OsFeEuP2 [I-4m2] by DFT (r2SCAN) => magnitude of the Eu spin magnetic moment with spin-orbit coupling 6.78 Bohr magnetons, magnitude of the Fe spin magnetic moment with spin-orbit coupling 2.03 Bohr magnetons
Ba2LaRuO6 [R-3], +3% uniaxial strain along [0001], other dimensions held by DFT-PBEsol => maximum spin magnetic moment on a single atom 1.514 Bohr magnetons, applied uniaxial stress (σ > 0 for tension) 4.511 GPa; vs measured: unstrained Ba2LaRuO6 (P-1): ordered moment = 1.96 μB (powder, for Ru, neutron diffraction)
Sc2YK3Se6 [C2/m] by r²SCAN+rVV10 => electron effective mass along b 0.59 m0, me* (3° from [100]) 0.61 m0, electron effective mass in a direction tilted 3 degrees from the perpendicular to the ab plane 1.0 m0
FeRh7 [Fm-3m] by r²SCAN + SOC => magnetocrystalline anisotropy constant -0.59 MJ/m³, magnetic anisotropy energy (MAE) -0.40 meV per magnetic atom
Pd3NiS4 [P42/m] by DFT (r2SCAN) => εs 21
Li4Sr4As3P [Pm], at 1 GPa by PBEsol+D3(BJ) => electron effective mass m* 0.49 m0
amorphous Co63Ni21B16 alloy (at.%) by DFT (r2SCAN) (remark: a learned potential made the glass) => density 8.50 g/cm^3
Ru2MgSc3 [P4/mmm] by DFT (r2SCAN) => real permittivity ε′ at 633 nm 1.3, Im(ε) at 633 nm 16
ReEuN3 [C2/c] by DFT (r2SCAN) => mh* (⊥ bc plane) 15 m0, mh* along b 16 m0, m*h,∥c 41 m0
InAuTe2 [P-4m2] by r²SCAN+rVV10 (remark: metallic, and in good metals electrons carry most of the heat) => ratio of bulk modulus to shear modulus 3.50, P-wave velocity VP 3.11 km/s, vt 1.42 km/s, average speed of sound 1.60 km/s, Debye temperature 149 K, minimal lattice thermal conductivity (k_min) 0.32 W m⁻¹ K⁻¹
PrTaO4 [P21/c] by DFT (r2SCAN) => me* at 5° from c 0.60 m0, electron effective mass along b 3.0 m0, effective electron mass at 5° to the a* axis 3.9 m0
orthorhombic Si2N2O(010) on bcc Ta(100) by r²SCAN+rVV10 (remark: an idealized interface; this method failed its lab check) => inverse interface capacitance with both electronic and lattice screening -1.0 m²/F, relaxed-ion equivalent oxide thickness change ΔEOT -0.4 Å
Pb2Rb2Si2O7 [P-3m1] by r²SCAN shifted to the HSE06 gap => photon energy hν at the 1 per micron onset of direct absorption 4.48 eV, calculated energy difference ΔE (absorption onset minus band gap) 0.10 eV, photon energy hν at the 10 per micron onset of direct absorption 4.60 eV, direct absorption coefficient at 589 nm 0.00 per μm, maximum theoretical PV efficiency for a 0.5-micrometer-thick absorber (direct absorption only) 0.0 %
interface between TaNi2Ga and H-terminated diamond(111) by DFT (r2SCAN) => interfacial energy σ 0.51 J m-2
Ca6PN2 [C2/m] by DFT (r2SCAN) (remark: metallic, and in good metals electrons carry most of the heat) => ratio of bulk modulus to shear modulus 1.57, P-wave velocity VP 6.17 km/s, vt 3.62 km/s, average speed of sound 4.01 km/s, Debye temperature 412 K, minimal lattice thermal conductivity (k_min) 0.89 W m⁻¹ K⁻¹
Ga4Rh5W [P4/mmm] by DFT (r2SCAN) => per-atom electron population of the occupied W(5d) states 4.8, occupied W 5d band center relative to the Fermi level -3.07 eV, per-atom electron population of the occupied Rh(4d) states 8.4, occupied Rh 4d band center relative to the Fermi level -3.14 eV, per-atom electron population of the occupied Ga(4s) states 1.0, occupied Ga 4s band center relative to the Fermi level -8.15 eV